Calculated properties

Se6 Ti1 Zr2 (C2/m) by hybrid DFT (HSE06) → computed E<sub>g</sub> (direct) 0.77 eV, computed band gap with SOC 0.47 eV, computed spin-orbit-corrected direct band-gap energy 0.60 eV
ZnSb2O6 (P42/mnm) by hybrid DFT (HSE06) → computed E<sub>g</sub> (direct) 2.77 eV [lab value: band gap = 3.35 eV (powder, UV-vis diffuse reflectance)]